First-principles data

Crystal; Space group; System; Method; Result; measured
ClCu2F5K; Cc; -; r2SCAN; "largest altermagnetic band splitting 0.26 eV; average altermagnetic spin splitting 0.089 eV; stabilization energy of the best altermagnetic state over the best non-altermagnetic state 0.6 meV per magnetic atom"; -
BaMgHg; P4/nmm; -; PBEsol with the coupling to phonons; electronic specific heat coefficient γ 7.27 mJ/(mol K²); -
ordered GeBr0.5Cl1.5; P21/m; -; optB86b-vdW; calculated VBM–CBM gap 2.5 eV; -
Al4Nb; Cmcm; -; r2SCAN; "calculated density 4.21 g/cc; decomposition energy (negative if stable) 105 meV per atom; cohesive energy E_c 4.44 eV/atom; density of states at the Fermi energy 0.47 per eV per atom"; -
Ba2LaO6Sb; R-3; -; PBE; calculated VBM–CBM gap 4.0 eV; -
ClEu2P; R-3m; -; PBE; net magnetization 3.5 μB per atom; -
NaCl-type SY; -; -1% uniaxial strain along [110]; PBEsol; "lowest zone-center optical phonon frequency (negative if imaginary) 298.0 cm⁻¹; λ_e-ph 0.602; mean free path l_e of conduction electrons at room temperature 5.204 nm"; -
MoSeTe3W; P3m1; neutral V_Te (site 1 of 3), 24-atom cell; HSE06@PBE; "calculated largest E_g near the Fermi energy 0.759 eV; calculated energy gap between occupied and unoccupied states 0.759 eV"; -
ZrP2; P6/mmm; -; r2SCAN+SOC; V/N 16 Å^3/atom; ZrP2 (Pnma): volume 16.69 Å³/atom (diffraction)
cubic CZr; -; +3% uniaxial strain along [110], other dimensions held; PBEsol; electrical resistivity at 300 K 18 μΩ·cm; unstrained CZr (cubic (A1), Fm-3m): resistivity 42 μΩ cm
CdCu2Zr; Fm-3m; -; r2SCAN; net magnetization 0.0 μB per atom; -
Mn3O5; P2/m; -; r2SCAN+U; "calculated density 4.75 g/cc; decomposition energy (negative if stable) 81 meV per atom"; -
Au2Cl6Re; P21/c; -; r2SCAN+rVV10; V/N 25 Å^3/atom; -
FeLiNiO8V2; Cm; element: Li; r2SCAN+U; "mean binding energy of lithium in the compound 4.56 eV/atom; average voltage for full Li extraction 4.56 V; ΔV/V_0 on Li insertion (V_0 = volume of the Li-free host) 5.1 %; decomposition energy after full lithium extraction (negative if stable) 53 meV per atom; voltage averaged over the extraction of all lithium 4.56 V"; -
BeLiMoO3; Pc; -; r2SCAN+U; calculated density 4.98 g/cc; -
CaK2Se5Y2; R3m; compare: mixture; PBEsol; "V_0 (PBEsol) 27.80 Å^3/atom; PBEsol formation energy -1.792 eV/atom"; -
CuSbTe2; P63mc; -; HSE06; calculated VBM–CBM gap 0.8 eV; -
alpha-OSn; P4/nmm; nanosheet, 2 layers; LDA; cleavage energy E_cl 0.5 J/m²; -
H2Mg2O3; -; nanosheet; PBEsol; lowest zone-center optical phonon frequency (negative if imaginary) 136.2 cm⁻¹; -
ClNa; -; -1.5% biaxial strain in the (001) plane; SevenNet-0+D3(BJ) (machine-learned potential); lowest zone-center optical phonon frequency (negative if imaginary) 156.9 cm⁻¹; -
CoZn3; Pm-3m; -; r2SCAN; "decomposition energy (negative if stable) 39 meV per atom; density of states at the Fermi energy 0.53 per eV per atom"; -
LuOs2Si2; I4/mmm; -; phonons alone in r2SCAN, at 300 K; mean free path of conduction electrons at room temperature with the r2SCAN meta-GGA 6.4 nm; -
C15 Ir2Sr; -; -; PBEsol; "electronic DOS in a window of about ±0.2 eV centered on the Fermi energy 1.018 states/eV per atom; Drude ħω_p (rms average over x, y and z) 3.371 eV; ρ_0λ averaged over transport directions 13.30 10⁻¹⁶ Ω m²"; -
S9Sb3Tl8; Cm; -; r2SCAN+rVV10; net magnetization 0.0 μB per atom; -